DFT results

| Crystal | Symmetry | System | Method | Remark | Result | expt. |
|---|---|---|---|---|---|---|
| Mo2SSe2Te | C2/m, No. 12 | two-dimensional structure, 2 layers | HSE06+D3 | - | energy of cleavage 0.4 J m-2 | - |
| MgZr2Zn6 | P6/mmm | - | r2SCAN | - | logarithmic volume derivative of the magnetic moment 1.09; modulus of hydrostatic compression 95.4 GPa | - |
| Ba4B2ON4 | Cmce, No. 64 | - | r2SCAN | - | hole Fröhlich parameter α_h 4.86; hole polaron binding energy 220 meV; ⟨ħω_LO⟩ 42 meV | - |
| FeCoF4 | Pnc2, No. 30 | - | r²SCAN+U | - | electron density-of-states effective mass 31 m0; N_c at room temperature 4.3e+21 cm⁻³; gap to the next-higher conduction band in the same spin channel 0.23 eV; m_h 42 m0; valence-band density-of-states effective mass 26 m0; VB effective density of states at room temperature 3.2e+21 cm⁻³ | - |
| AgIrTeO6 | P-31c | at 300 K | r2SCAN | - | median free path ℓ of the phonons that carry heat 28 nm; median v_g (heat carriers) 2.3 km s⁻¹; median τ_ph (heat carriers) 13 ps | - |
| PdAgSn | P4/nmm | - | r2SCAN | - | V/N 18 Å^3/atom | - |
| VLi3S3Se | R3m, No. 160 | - | r2SCAN | - | V/N 27 Å^3/atom | - |
| Ga6Ni10B | P-31m, No. 162 | - | r2SCAN | - | nickel 3d density of states at the Fermi energy per eV per nickel atom 0.43; gallium 4s density of states at the Fermi energy per eV per gallium atom 0.035; gallium 4p density of states at the Fermi energy per eV per gallium atom 0.24; boron 2p density of states at the Fermi energy per eV per boron atom 0.18 | - |
| TiLa3Sb5 | P63/mcm, No. 193 | -3% uniaxial strain along [11-20], other dimensions held | PBEsol | - | calculated E_g 0.0 eV | - |
| film of Al3Ag on HfO2 | - | - | r2SCAN | a learned potential made the glass | Φ_m of the separated electrode 4.187 eV; unrelaxed interfacial separation energy per unit area 1.990 J m-2 | - |
| hexagonal gallium nitride | - | (Fe_Ga–F_i) defect complex | r2SCAN | Fe_Ga–F_i can rearrange into a lower defect; F_i can rearrange into a lower defect | binding energy E_b for Fe_Ga⁰ + F_i⁰ ⇌ (Fe_Ga–F_i)⁰ (positive = bound) 1.01 eV; binding energy E_b for Fe_Ga⁰ + F_i⁻ ⇌ (Fe_Ga–F_i)⁻ (positive = bound) 0.18 eV | - |
| Ga3InRh | P1, No. 1 | - | r2SCAN | - | 4s orbital population per Ga atom (occupied states) 1.1; barycentre of the filled part of the Ga 4s band referenced to the Fermi energy -6.44 eV; 4p orbital population per Ga atom (occupied states) 1.9; barycentre of the filled part of the Ga 4p band referenced to the Fermi energy -3.57 eV | - |
| CsCl-type HgLi | Pm-3m, No. 221 | - | PET-OMAD-S (machine-learned potential) | - | modulus of rigidity (Hill average) 16.74 GPa; VRH Young's modulus 43.76 GPa; C11 45.55 GPa; C12 33.97 GPa; C44 32.85 GPa; Poisson's ratio (Hill) 0.307 | - |
| BaBiO(BO3) | Pnma | - | r2SCAN | - | ⟨V_Bader⟩(Ba) 23.5 Å^3; ⟨V_Bader⟩(Bi) 21.7 Å^3; ⟨V_Bader⟩(B) 1.6 Å^3; ⟨V_Bader⟩(O) 15.3 Å^3 | - |
| CoRu6Mo | Cmm2, No. 35 | -1.6% uniaxial strain along [010] | r2SCAN | - | mean density of states in a window of roughly ±0.2 eV centred on E_F 0.915 states/eV per atom; energy relative to the unstrained structure 5.711 meV per atom; applied uniaxial stress (σ > 0 for tension) -8.405 GPa | - |
| Ru2MnRbO8 | P-1, No. 2 | - | r2SCAN | - | calculated minimum direct energy gap 0.49 eV | - |
| BiZnLaO | P4/nmm, No. 129 | - | r2SCAN | - | energy above the convex hull 7 meV per atom; cohesive energy 4.45 eV per atom; mass density 7.98 g/cm3; heat of formation with spin-orbit effects included -1.806 eV per atom | - |
| Y4Pd2O | P21/m | - | r2SCAN | - | hyperbolic bandwidth 0.00 eV; mean ε2 over 800–2500 nm (interband only, no Drude term) 33 | - |
| Zn2Sr2O2SeS | P3m1, No. 156 | F_O, site 1c at 2/3 1/3 0.94 | DD-RSH-CAM | - | (-/+) thermodynamic transition level above the valence band edge 3.68 eV; (-/+) thermodynamic transition level below the conduction band edge 0.31 eV | - |
| MnY2Zn3 | P4/mmm, No. 123 | - | PET-OMat-S (machine-learned potential) | - | maximum phonon frequency at Γ (simulation cell) 178.0 1/cm | - |
| U2Gd3O10 | Cm, No. 8 | - | HSE06 | - | largest sphere-integrated Gd moment magnitude 6.89 Bohr magnetons; largest sphere-integrated U moment magnitude 0.87 Bohr magnetons | - |
| Ti5As3 | Pnma, No. 62 | - | r2SCAN | - | bulk elastic modulus 144 GPa | - |
| rutile magnesium fluoride | P42/mnm, No. 136 | - | Boltzmann equation in r²SCAN | - | wave-like tunneling fraction of the lattice thermal conductivity at room temperature from the Boltzmann transport equation with r2SCAN 1.75 %; κ_L anisotropy (max/min) at room temperature from the r²SCAN phonon BTE 1.60; minimum principal component of κ_ph(300 K) from the BTE at the r²SCAN level 18.68 W/mK; mean fractional phonon linewidth at room temperature from r²SCAN Boltzmann transport calculations 1.17 %; κ_l,avg at room temperature (r²SCAN) 22.4 W/mK | thermal conductivity = 14.65 W/(m K) (polycrystal, 329 K, hot-pressed) |
| Li5Mn3O8 | P1 | - | r²SCAN+U | - | energy offset ΔE to the next same-spin valence band 1.28 eV | - |
| Ti6ZnSb2 | P-62m | - | r2SCAN | - | real permittivity ε′ at 633 nm -1.5; dielectric loss factor ε″ at 633 nm wavelength 20 | - |
| HgCd4Te5 | R3m | - | r²SCAN+rVV10 | - | formation energy from the elements -0.4 eV per atom | - |
| In4ZrSc5 | P4/mmm, No. 123 | - | r2SCAN | - | scandium 3d density of states at the Fermi energy per eV per scandium atom 0.79; zirconium 4d density of states at the Fermi energy per eV per zirconium atom 0.93; indium 5s density of states at the Fermi energy per eV per indium atom 0.022; indium 5p density of states at the Fermi energy per eV per indium atom 0.19 | - |
| ZnTiHf | P4/mmm, No. 123 | - | r2SCAN | - | unscreened free-electron (Drude) plasma energy 3.70 eV; minimum unscreened ħω_p over polarizations 2.69 eV; lowest plasmon energy ħω_pl 16.06 eV; solar absorptance at zero transmittance 45 %; visible light transmittance of a 10 nm film 17 %; hyperbolic bandwidth 0.00 eV | - |
| hexagonal GaYO3 | P63cm, No. 185 | - | r2SCAN | - | m_h (∥ ab) 5.8 m0; m*_h,∥c 2.3 m0 | - |
| BaBi2B2O7 | R32 | - | PBEsol | - | hole eff. mass (directional harmonic avg.) 1.282 m0; maximum phonon frequency at Γ (simulation cell) 899.3 1/cm | - |
| AlSbO4 | Pna21 | gap: G0W0, wavelength: 589, thickness: 500 | r²SCAN+rVV10 with independent particles and G0W0's gap, where absorption reaches 1 per μm | - | optical absorption edge taken at α = 1 μm⁻¹ 4.94 eV | - |
| PbS (lead sulfide) | P21/m, No. 11 | at 1.5 GPa | PBEsol | - | V/N 27 Å^3/atom | PbS (Fm-3m) at ambient pressure: volume = 25.86 Å³/atom (120 K, diffraction) |